{"compound": "Dy2Au2In intermetallic", "space_group": "P4/mbm", "method": "r²SCAN", "mean atomic volume [Å3/atom]": 23.1, "measured": "volume = 22.99 Å³/atom (diffraction)"}
{"compound": "BePbN2", "space_group": "I-42d", "method": "LDA", "wavenumber of the lowest-lying optical phonon at the Brillouin zone centre (negative if imaginary) [cm⁻¹]": 117.4}
{"compound": "K2Ca2BiP (potassium calcium bismuth phosphide)", "space_group": "P4mm", "method": "r²SCAN+rVV10", "calculated min. direct gap [eV]": 1.59, "calculated E_g (with SOC) [eV]": 1.17}
{"compound": "Ca2SnO4", "space_group": "Pbam", "system": "interstitial H", "method": "r²SCAN with HSE06 band edges", "transition level ε(-/+) measured from the VBM [eV]": 3.61, "transition level ε(-/+) measured down from the CBM [eV]": 0.89}
{"compound": "KHgAs (potassium mercury arsenide)", "space_group": "P6_3/mmc", "system": "electrons in the conduction band", "method": "HSE06 with spin–orbit coupling", "peak τ-scaled power factor σS²/τ at 300 K [×10¹⁰ W/(m K² s)]": 5.3, "peak τ-scaled power factor σS²/τ at 600 K [×10¹⁰ W/(m K² s)]": 15, "peak τ-scaled power factor σS²/τ at 900 K [×10¹⁰ W/(m K² s)]": 23}
{"compound": "HfPdAs (hafnium palladium arsenide)", "space_group": "P-62m", "method": "r²SCAN", "a-axis resistivity at 300 K [μΩ·cm]": 160, "resistivity ρ_c at T = 300 K [μΩ·cm]": 100}
{"compound": "indium phosphide (InP)", "space_group": "Cmc2_1", "method": "r²SCAN", "mean atomic volume [Å3/atom]": 25.8, "measured": "InP (F-43m): volume = 25.27 Å³/atom (diffraction)"}
{"compound": "La3VO6 (lanthanum vanadium oxide)", "space_group": "Cmc2_1", "method": "r²SCAN+U and HSE06", "wavenumber of the most intense infrared band [cm⁻¹]": 288, "integrated molar absorption coefficient of the strongest IR band [km/mol]": 878, "total infrared intensity [km/mol]": 9592, "max. polar LO freq. [cm⁻¹]": 654}
{"compound": "RbInO2", "space_group": "R-3m", "system": "on the lattice of KInO2", "method": "CAM-B3LYP", "calculated minimum direct band gap [eV]": 7.323}
{"compound": "trigonal Ti6O (10-11)/SiC (110) [F-43m]", "method": "r²SCAN+rVV10", "minimum interfacial distance [Å]": 2.02, "interface dipole [eV]": -1.13}
{"compound": "FrRb2PtO4 (francium rubidium platinum oxide)", "space_group": "Immm", "method": "HSE06", "calculated E_gap [eV]": 2.17}
{"compound": "Cs2PbMnBr6 (cesium lead manganese bromide)", "space_group": "P-3m1", "method": "HSE06", "calculated min. direct gap [eV]": 4.43, "calculated E_g (with SOC) [eV]": 3.61}
{"compound": "La2CuScTe5", "space_group": "Cmc21", "method": "r²SCAN+rVV10", "C11 [GPa]": 109, "C12 [GPa]": 37.3, "C13 [GPa]": 41.3, "C22 [GPa]": 93.1, "C23 [GPa]": 35.8, "C33 [GPa]": 86.2}
{"compound": "orthorhombic SiS2", "space_group": "Ibam", "system": "holes", "method": "r²SCAN with spin–orbit coupling", "thermoelectric power (TEP) at 900 K with doping of 1e+18 per cubic centimetre [μV K⁻¹]": 754, "thermoelectric power (TEP) at 900 K with doping of 1e+19 per cubic centimetre [μV K⁻¹]": 555, "thermoelectric power (TEP) at 900 K with doping of 1e+20 per cubic centimetre [μV K⁻¹]": 357, "thermoelectric power (TEP) at 900 K with doping of 1e+21 per cubic centimetre [μV K⁻¹]": 162}
{"compound": "Pu2NCl3", "space_group": "Iba2", "method": "r²SCAN+U", "magnitude of the Pu spin magnetic moment with spin-orbit coupling [μ_B]": 4.14, "magnitude of the N spin magnetic moment with spin-orbit coupling [μ_B]": 0.11}
{"compound": "ScCu2As2", "space_group": "P-3m1", "method": "r²SCAN", "partial DOS of Sc 3d states at E_F per eV and Sc atom": 0.32, "partial DOS of Cu 3d states at E_F per eV and Cu atom": 0.26, "partial DOS of As 4s states at E_F per eV and As atom": 0.015, "partial DOS of As 4p states at E_F per eV and As atom": 0.51}
{"compound": "LaPtAl4 intermetallic", "space_group": "Cmcm", "method": "r²SCAN", "Drude plasma frequency calculated with r2SCAN [eV]": 4.24, "r2SCAN square-wire resistivity ρ (w = 8 nm, T = 300 K) [μΩ·cm]": 34.0, "r2SCAN electron-phonon resistivity at 77 K in the Ziman approximation [μΩ·cm]": 3.88, "Drude mean free time of electrons at 300 K from the r2SCAN functional [fs]": 10.6, "phonon-limited TCR at 300 K [% per K]": 0.368, "ratio of the largest to the smallest principal resistivity calculated with r2SCAN": 2.64}
{"compound": "K2Ca2AsP", "space_group": "P4mm", "method": "r²SCAN+rVV10", "energy separation between the two highest valence bands [eV]": 0.01}
{"compound": "FeNi2 intermetallic", "space_group": "P-3m1", "method": "LDA (VWN)", "magnetic moment per atom [μ_B/atom]": 1.18, "measured": "FeNi2 (alloy, Fm-3m): saturation moment per atom = 1.444 μB (2 K, SQUID)"}
{"compound": "Zr4PSe5", "space_group": "C2/m", "method": "r²SCAN", "zz component of the P electric-field-gradient tensor in its principal axis system [×10²¹ V/m²]": -0.43, "P quadrupolar asymmetry parameter η_Q": 0.57}
{"compound": "Ta3Fe3Co3ZnAl2", "space_group": "Imm2", "method": "r²SCAN", "maximum atomic magnetic moment μ_max [μ_B]": 1.47, "μ_0M [T]": 0.00, "magnitude of the spin polarisation P at the Fermi energy [%]": 0.00}
{"compound": "MgCd3S2Se2", "space_group": "R3m", "method": "PBEsol", "remark": "without LO-TO splitting", "highest phonon wavenumber at q = 0 (without LO–TO splitting) [cm⁻¹]": 313}
{"compound": "MoPt2Au", "space_group": "P4/mmm", "method": "PBEsol", "wavenumber of the lowest-lying optical phonon at the Brillouin zone centre (negative if imaginary) [cm⁻¹]": 67.05}
{"compound": "amorphous CaMgSi2O6", "system": "Cr on Mg's site, mean over sites", "method": "HSE06", "remark": "this method missed its lab check; a learned potential made the glass; HSE06 spreads holes too much in silica", "E_t − E_V, vertical transition -1 → 0 [eV]": 3.29, "energy separation from the vertical -1 → 0 level up to the conduction band edge [eV]": 2.44}
{"compound": "K6Ca4Mn10Sn3Sb7", "space_group": "P4mm", "method": "PBEsol", "calculated E_gap [eV]": 0.00}
{"compound": "Al3BN2Sb2", "space_group": "Cm", "method": "PET-OMat-S (machine-learned potential)", "shear modulus (VRH average) [GPa]": 42.04, "Young's modulus E in the Hill approximation [GPa]": 109.0, "Hill-averaged Poisson ratio": 0.296, "polycrystalline longitudinal sound velocity [km s⁻¹]": 5.605, "polycrystalline shear wave velocity [km s⁻¹]": 3.015, "Debye temperature derived from elastic moduli [K]": 395.2}
{"compound": "La2STe2", "space_group": "Cmc2_1", "system": "(100) face, 9.0 Å thick film", "method": "PBEsol", "conduction band minimum below the vacuum level [eV]": 3.31}
{"compound": "BaAg2SiSe2S2", "space_group": "C2", "method": "r²SCAN", "remark": "signs depend on the cell's orientation", "second-order non-linear optical coefficient d16 [pm/V]": -7.79, "second-order non-linear optical coefficient d23 [pm/V]": 5.23, "second-order non-linear optical coefficient d22 [pm/V]": -2.95, "second-order non-linear optical coefficient d14 [pm/V]": 1.80}
{"compound": "Li2DyIO6", "space_group": "R-3", "method": "r²SCAN shifted to the HSE06 gap", "refractive index extrapolated to infinite wavelength": 1.82, "ε_∞": 3.29, "RI at 589 nm": 1.84, "static electronic birefringence": 0.024, "Δn(589 nm)": 0.026, "Abbe no.": 47}
{"compound": "Ti3FeAl4 intermetallic", "space_group": "P4/mmm", "system": "in the unit cell of Mn3FeAl4", "method": "MS-B86bl", "remark": "doubtful: a control may not isolate what it is meant to, or may not be quite as described", "DOS within ~0.2 eV of E_F [states/eV per atom]": 0.670}
{"compound": "Rb4KHg3F12 (rubidium potassium mercury fluoride)", "space_group": "Im-3m", "method": "HSE06", "calculated E_gap [eV]": 0.00}
{"compound": "La3CoIn intermetallic", "space_group": "Pm-3m", "method": "r²SCAN", "interband imaginary permittivity ε″ at 3 eV": 12, "interband imaginary permittivity ε″ at 5 eV": 7.5}